Values from experiment

## Lu2SiO5 (C2/c, Z = 8, 293 K, diffraction)
Lab-measured results
volume of the conventional unit cell: 822.9 Å³, or 12.86 Å³ per atom

## NaAlAs2O7 (P21/c, Z = 4, 292 K, diffraction)
Lab-measured results
volume of the conventional unit cell: 511.7 Å³, or 11.63 Å³ per atom

## Ag (fcc, Fm-3m, 4 atoms per cell, in calcined multiphase oxide composite powder, XRD Rietveld refinement)
Lab-measured results
volume of the conventional unit cell: 68.42 Å³, or 17.10 Å³ per atom

## Li3P (Na3As type, P63/mmc, 8 atoms per cell)
Lab-measured results
volume of the conventional unit cell: 119.1 Å³, or 14.89 Å³ per atom

## K3Cs6Sb(AlSb3) (hexagonal, P63/mmc, 28 atoms per cell)
Lab-measured results
volume of the conventional unit cell: 1218 Å³, or 43.51 Å³ per atom

## LiCaGe2 (Pnma, 16 atoms per cell, diffraction)
Lab-measured results
volume of the conventional unit cell: 341.6 Å³, or 21.35 Å³ per atom

## FeVO4 (Cmcm, 24 atoms per cell)
Lab-measured results
volume of the conventional unit cell: 284.5 Å³, or 11.86 Å³ per atom

## V3Pb5ClO12 (P63/m, 42 atoms per cell, diffraction)
Lab-measured results
volume of the conventional unit cell: 675.7 Å³, or 16.09 Å³ per atom